{"formula": "INaO6Pb2", "sg": "#14", "case": "holes in the valence band", "xc": "r2SCAN with spin–orbit coupling", "Seebeck coefficient S at T = 900 K and doping concentration 1e+18 cm⁻³ [uV/K]": 806, "Seebeck coefficient S at T = 900 K and doping concentration 1e+19 cm⁻³ [uV/K]": 608, "Seebeck coefficient S at T = 900 K and doping concentration 1e+20 cm⁻³ [uV/K]": 410, "Seebeck coefficient S at T = 900 K and doping concentration 1e+21 cm⁻³ [uV/K]": 212}
{"formula": "CuF4Ga", "sg": "#14", "xc": "r2SCAN+D4", "cell volume per atom [Å3/atom]": 12.9}
{"formula": "Ca2Ga2O5", "sg": "#46", "case": "uniaxially strained by +2.4% along [010], zero transverse strain", "xc": "HSE", "strong-absorption onset (α = 10 μm⁻¹) [eV]": 5.367, "reflectance (589 nm) [%]": 8.945, "real part of the complex refractive index at 589 nm": 1.853, "extinction coefficient at 589 nm": 0.000, "real part of the complex refractive index at 193 nm": 2.159, "extinction coefficient at 193 nm": 0.278}
{"formula": "Fe-langasite Fe3O14SbSi2Sr3", "xc": "r2SCAN+U", "E_f [eV atom⁻¹]": -2.60}
{"formula": "B2Ta7", "sg": "#10", "xc": "r²SCAN", "total magnetic moment per atom [Bohr magnetons per atom]": 0.00}
{"formula": "Fe3MnTa2", "sg": "#166", "xc": "r²SCAN", "volume scaling exponent of the magnetic moment": 1.92, "K [GPa]": 188}
{"formula": "Na3BP2", "sg": "P21/c", "case": "S on P's site, site 4e at 0.0 0.72 0.36, in the growth that favours it most", "xc": "r2SCAN with HSE06 band edges", "formation energy (EF = Eg/2) [eV]": 1.67}
{"formula": "At2Cl2Cs2Sn", "sg": "#139", "case": "at a pressure of 0.5 GPa", "xc": "SCAN", "effective mass of electrons [mₑ]": 0.28}
{"formula": "amorphous Ge36Sb34Te30", "xc": "r2SCAN+rVV10", "remark": "a learned potential made the glass; this method failed its lab check; its conductivities tend to be low", "AF thermal conductivity at 100 K [W/m·K]": 0.158, "AF thermal conductivity at 150 K [W/m·K]": 0.165, "AF thermal conductivity at 200 K [W/m·K]": 0.168, "AF thermal conductivity at 250 K [W/m·K]": 0.169, "AF thermal conductivity at 400 K [W/m·K]": 0.171, "AF thermal conductivity at 500 K [W/m·K]": 0.171}
{"formula": "In2Mg3Sn6", "sg": "#2", "xc": "r²SCAN", "remark": "metallic, and in good metals electrons carry most of the heat", "Pugh's ratio B/G": 6.40, "longitudinal wave velocity [km/s]": 2.89, "shear wave velocity [km/s]": 1.04, "average sound velocity [km/s]": 1.18, "Debye temperature TD [K]": 119, "minimal lattice thermal conductivity (k_min) [W/m·K]": 0.32}
{"formula": "Hg3S4Zn", "sg": "#215", "case": "substitutional fluorine on the sulfur site (FS), at the defect's most favorable μ limit", "xc": "r2SCAN+rVV10 with HSE06 band edges", "defect formation energy at the valence band maximum (q = +1) [eV]": -0.07, "defect formation energy at the valence band maximum (q = 0) [eV]": 0.98, "defect formation energy at the valence band maximum (q = -1) [eV]": 2.21}
{"formula": "Mo6PCl17", "sg": "Imm2", "xc": "r2SCAN+U+rVV10", "zz component of the P electric-field-gradient tensor in its principal axis system [×10²¹ V/m²]": 2.88, "(Vxx − Vyy)/Vzz at the P site": 0.45}
{"formula": "C2H7N4NaO2", "sg": "#62", "case": "(110) face, terminated by 2 H (out of H4N4), with H, HO (out of NaCHO2), C (out of CHN2), a half layer of H, HN2 (out of CHN2), NaCO (out of NaCHO2), H2N4 (out of H4N4) and H beneath", "xc": "r2SCAN+rVV10", "specific surface energy [J/m^2]": 0.36}
{"formula": "amorphous Ge5Te62Se33", "xc": "r2SCAN+rVV10", "remark": "a learned potential made the glass; this method failed its lab check; its conductivities tend to be low", "AF thermal conductivity at 600 K [W/m·K]": 0.136}
{"formula": "BiSiF7", "sg": "P21", "xc": "r²SCAN", "Pugh's ratio B/G": 1.54, "longitudinal wave velocity [km/s]": 4.17, "shear wave velocity [km/s]": 2.46, "average sound velocity [km/s]": 2.73, "Debye temperature TD [K]": 344, "minimal lattice thermal conductivity (k_min) [W/m·K]": 0.91}
{"formula": "Hf2N2O", "sg": "#1", "xc": "r²SCAN", "electron DOS mass mde [mₑ]": 0.65, "NC (300 K) [cm^-3]": 1.3e+19, "energy separation between the two lowest conduction bands [eV]": 0.64, "mh [mₑ]": 1.9, "density-of-states mass md* for holes [mₑ]": 3.3, "valence band effective density of states Nv at 300 K [cm^-3]": 1.5e+20}
{"formula": "CuHfZr2", "sg": "#123", "xc": "r2SCAN+SOC", "D(E) averaged from about 0.4 eV below to about 0.4 eV above EF [states/eV per atom]": 0.847}
{"formula": "Ba2Rh4InSn", "sg": "P-3m1", "xc": "r²SCAN", "imaginary part of the dielectric constant due to interband transitions at 3 eV": 14, "imaginary part of the dielectric constant due to interband transitions at 5 eV": 3.0}
{"formula": "BaDy2NiO5", "sg": "Immm", "case": "(100) surface, ending in BaDy2NiO5 over BaDy2NiO5, from the bulk band edges", "xc": "HSE", "remark": "4f levels left out", "CBM depth below vacuum [eV]": 0.91}
{"formula": "CaCu2In4", "sg": "#62", "xc": "r²SCAN", "Cu 3d orbital occupancy per atom": 9.7, "occupied Cu 3d band center relative to the Fermi level [eV]": -3.26, "In 5s orbital occupancy per atom": 1.2, "occupied In 5s band center relative to the Fermi level [eV]": -5.54, "In 5p orbital occupancy per atom": 2.3, "occupied In 5p band center relative to the Fermi level [eV]": -3.00}
{"formula": "LiAuC2", "sg": "P-6m2", "xc": "r²SCAN", "energy above the convex hull [meV/atom]": 450, "cohesive energy [eV atom⁻¹]": 4.87, "mass density [g cm⁻³]": 5.86, "heat of formation with spin-orbit effects included [eV atom⁻¹]": 0.183}
{"formula": "Ca3O4Sr", "sg": "#221", "xc": "r²SCAN", "bulk modulus B0 [GPa]": 110}
{"formula": "Ag2HfLiNaS4", "sg": "#111", "case": "(001) in-plane biaxial strain of +2%", "xc": "rev-vdW-DF2", "cell volume per atom [Å3/atom]": 25.7}
{"formula": "B11 AgTi", "xc": "r²SCAN", "a-axis length [Å]": 2.900, "unit-cell parameter c [Å]": 8.150, "mass density [g cm⁻³]": 7.548, "mean nearest-neighbour (NN) spacing [Å]": 2.844, "experiment": "a = 2.903 Å"}
{"formula": "Sr4ZnIn", "sg": "P4/mmm", "xc": "PET-MAD-S 1.6 (machine-learned potential)", "lowest optical phonon frequency at Γ (imaginary shown as negative) [cm⁻¹]": 32.25}
{"formula": "GaN channel with an amorphous La0.8Sc0.2O1.09N0.27 dielectric", "xc": "r2SCAN with hybrid band edges", "remark": "a learned potential made the glass", "hole tunneling barrier [eV]": -0.624}
{"formula": "AsC2InTi4", "sg": "#187", "xc": "r²SCAN", "elastic constant C11 [GPa]": 263, "elastic constant C12 [GPa]": 99.6, "elastic constant C13 [GPa]": 89.5, "elastic constant C33 [GPa]": 280, "elastic constant C44 [GPa]": 110}
{"formula": "Mg3Sb2", "sg": "#164", "case": "lithium interstitial (Li_{i}), at the defect's most favorable μ limit", "xc": "r2SCAN+rVV10 with HSE06 band edges", "formation energy (EF = Eg/2) [eV]": 0.52}
{"formula": "BaLi2Nb2O7", "sg": "#12", "xc": "HSE", "theoretical band gap Eg [eV]": 3.26}
{"formula": "C16H20AuN4NaO4S6", "sg": "#2", "xc": "r2SCAN+rVV10", "hydrostatic pressure coefficient of the energy gap [meV/GPa]": -49.6, "theoretical band gap volume deformation potential [eV]": 0.61, "theoretical slope of the minimum direct gap vs. ln(V/V0) [eV]": 0.61, "K [GPa]": 12.4}
{"formula": "LiNiCuZnSb2", "sg": "I212121", "xc": "r2SCAN+rVV10", "mass density [g cm⁻³]": 7.01, "E_hull (compound itself excluded from the hull) [meV/atom]": 49, "cohesive energy [eV atom⁻¹]": 3.25, "DOS at EF [per eV per atom]": 0.38}
{"formula": "CuGe8Ir7", "sg": "#6", "xc": "r²SCAN", "mass density [g cm⁻³]": 13.31, "E_hull (compound itself excluded from the hull) [meV/atom]": 9, "cohesive energy [eV atom⁻¹]": 5.62, "DOS at EF [per eV per atom]": 0.38}